r2SCAN, harmonic run on AcN (space group P63mc) finished: ω_upper/ω_lower of the lowest phonon gap (r2SCAN, 1 for no gap) = 1.61, DFT-r2SCAN zero point energy = 41.1 meV per atom, r2SCAN vibrational entropy at 298 K = 64.2 J/(mol K)
DFT-LDA run on rock salt rubidium iodide (RbI) (space group Fm3̄m) finished: mean coefficient of linear thermal expansion at room temperature = 30.94 10⁻⁶/K, thermodynamic Grüneisen parameter γth at room temperature = 1.491, constant-pressure heat capacity at room temperature = 51.50 J/(mol K), S(298.15 K) = 112.96 J/(mol K); vs experimental value: linear thermal expansion coefficient 43 10⁻⁶/K (NaCl type), Grüneisen parameter 1.51 (300 K), heat capacity 12.5 cal/(mol K) (298 K), standard entropy 118 J/(mol K) (cubic, 298 K)
harmonic phonons in HSE06 (as a correction to r2SCAN's) run on trigonal silver thioaluminate (AgAlS2) (space group P3m1) finished: upper-to-lower edge frequency ratio of the lowest phonon band gap (HSE06, 1 if no gap) = 1.00, HSE06 zero-point energy = 39.8 meV per atom, phonon entropy at 298 K calculated with the HSE06 hybrid functional = 132.8 J/(mol K), HSE06 harmonic constant-volume heat capacity CV at 298 K = 89.2 J/(mol K)
PBEsol, quasi-harmonic to first order, at constant pressure, with the electrons' part, if any run on tetragonal YRu₂Si₂ (space group I4/mmm) finished: Cp at room temperature (PBEsol) = 112.5 J/(mol K)
DFT-LDA run on clausthalite (lead monoselenide) (PbSe) finished: mean coefficient of linear thermal expansion at room temperature = 16.40 10⁻⁶/K, thermodynamic Grüneisen parameter γth at room temperature = 1.951, constant-pressure heat capacity at room temperature = 50.46 J/(mol K), S(298.15 K) = 98.52 J/(mol K); vs experimental value: linear thermal expansion coefficient 19 10⁻⁶/K (rock-salt, 300 K), Grüneisen parameter 2 (powder, 298 K, thermodynamic), heat capacity 50 J/(mol K) (rock salt, ceramic, 295 K, PPMS calorimetry), standard entropy 24.5 cal/(mol K) (NaCl type, 298 K)
a learned potential, quasi-harmonic to first order, at constant pressure, on a structure that the potential relaxed and DFT didn't run on orthorhombic CuZn₂Ga (space group Pnma) finished: heat capacity at constant pressure at 300 K by a learned potential = 102.0 J/(mol K)
PBEsol, harmonic run on tetragonal KPdH₂ (space group P4/mmm) finished: PBEsol first phonon gap edge ratio (upper/lower, 1 if gapless) = 2.75, E_ZPE from PBEsol phonons = 94.1 meV per atom, phonon entropy at 298 K calculated with the PBEsol functional = 87.6 J/(mol K)
r2SCAN+U, quasi-harmonic to first order, at constant pressure, with the electrons' part, if any run on elpasolite-type K₂LiFeF₆ finished: Cp(300 K) from r2SCAN+U = 230 J/(mol K)
r2SCAN, harmonic, at constant volume run on MgPd (space group P4/mmm) finished: lattice specific heat at 298 K in the harmonic approximation (r2SCAN) = 46.2 J/(mol K)
DFT-LDA run on tetragonal SrCaO₂ (space group P4/mmm) finished: mean coefficient of linear thermal expansion at room temperature = 12.96 10⁻⁶/K, thermodynamic Grüneisen parameter γth at room temperature = 1.820, constant-pressure heat capacity at room temperature = 89.04 J/(mol K), S(298.15 K) = 97.04 J/(mol K)
r2SCAN+rVV10, quasi-harmonic to first order, at constant pressure run on tetragonal K₂HgSiSe₄ (space group I4̄2m) finished: Cp(300 K) from r2SCAN = 194.4 J/(mol K)
PBEsol, harmonic, at constant volume run on dolomite-type barium titanium borate (BaTi(BO3)2) finished: harmonic lattice specific heat at 298 K computed with the PBEsol functional = 163 J/(mol K)